Simulation summary

Q: What does MACE-MPA-0 (machine-learned potential) give for IrAgCu<sub>2</sub> (I-4m2)?
A: The mean atomic volume is 14.1 Å³ per atom.

Experimentally, Tm2In (P63/mmc) has a volume of 26.58 Å³/atom (diffraction).
Task: estimate the r2SCAN result for Tm<sub>2</sub>In (I4/mmm).
Answer: mean atomic volume 27.1 Å³ per atom

Q: What does r2SCAN give for HfPdAl (Pnma)?
A: The mean atomic volume is 17.3 Å³ per atom.

Task: estimate the LAK result for NaLaO<sub>2</sub> (R-3m).
Answer: mean atomic volume 16.3 Å³ per atom

Q: What does r2SCAN give for IrZnGe (P4/nmm) (treated as non-magnetic)?
A: The mean atomic volume is 15.9 Å³ per atom.

Q: What does r2SCAN give for SrIn<sub>2</sub>Se<sub>4</sub> (I422)?
A: The mean atomic volume is 29.7 Å³ per atom.

Measurements on BaNiF4 (Cmc21) find a volume of 14.59 Å³/atom (296 K, diffraction).
Q: What does r²SCAN+U give for BaNiF<sub>4</sub> (Cmc2<sub>1</sub>)?
A: The mean atomic volume is 14.5 Å³ per atom.

Q: What does r2SCAN give for Sr<sub>2</sub>PdGe<sub>2</sub>O<sub>7</sub> (C2/c)?
A: The mean atomic volume is 14.4 Å³ per atom.

Task: estimate the EAM (force field) result for TiAl (P-3m1) (remark: doubtful: it relaxed to a cell whose proportions differ from the given one's by over 8%).
Answer: mean atomic volume 17.7 Å³ per atom

Q: What does PBE give for Sm<sub>2</sub>ZrN<sub>3</sub> (C2/m)?
A: The mean atomic volume is 14.6 Å³ per atom.

Experiment gives unstrained ZnS (F-43m) a volume of 19.09 Å³/atom (diffraction).
Task: estimate the PBE+D3 result for sphalerite (ZnS) (+2% axial strain in the [110] direction).
Answer: mean atomic volume 19.5 Å³ per atom

Experimentally, LaAlO3 (Pm-3m) has a volume of 11.11 Å³/atom (diffraction).
Q: What does PET-OMat-S (machine-learned potential) give for LaAlO<sub>3</sub> (I4/mcm)?
A: The mean atomic volume is 11.1 Å³ per atom.